crystal  space group  system  method  calculated Eg [eV]  measured
magnesium titanium oxide (Mg2TiO4)  Pnma, no. 62  -  HSE06  6.14  -
K2TeBr4I2  C2/m  (001) surface, 19.3 Å film  vdW-DF-cx  2.03  -
barium magnesium arsenide (Ba2MgAs2)  Ibam, no. 72  -  DD-RSH-CAM  1.30  -
niobium palladium germanide (NbPdGe)  P-62m, no. 189  -  AM05  0.00  -
RbSnP2S7  C2, no. 5  -  HSE06  0.51  -
Sr2InTeO6  P2_1/c, no. 14  -  HSE06  0.00  -
Rb3BS3  P2_1/c, no. 14  -  HSE06  3.67  -
(NH4)2PO3F  Pna21  -  HSE06  6.65  -
C7H14ClNO6  P-1, no. 2  -  HSE06  5.52  -
strontium aluminum arsenide (SrAl2As2)  P6_3/mmc, no. 194  -  HSE06  0.67  -
K2UO2(C2O4)(SO4)·3H2O  P-1, no. 2  -  r²SCAN+U  2.30  -
cesium strontium plutonium chloride (Cs3SrPu2Cl9)  P-3m1, no. 164  -  r²SCAN+U  0.45  -
MgGeO3  R32  on the lattice of MgSiO3  HSE06  6.18  unstrained MgGeO3 (Pbca): optical gap = 5.68 eV (polycrystal, 295 K, diffuse reflectance)
gadolinium manganese oxide (Gd2Mn2O7)  C2/m, no. 12  uniaxial strain ∥ [100]: -1.2%  HSE06  0.00  -
rubidium cobalt sulfide (Rb2Co3S4)  Ibam, no. 72  -  HSE06  2.61  -
RbAgCO3  Ibca, no. 73  -  HSE06  3.87  -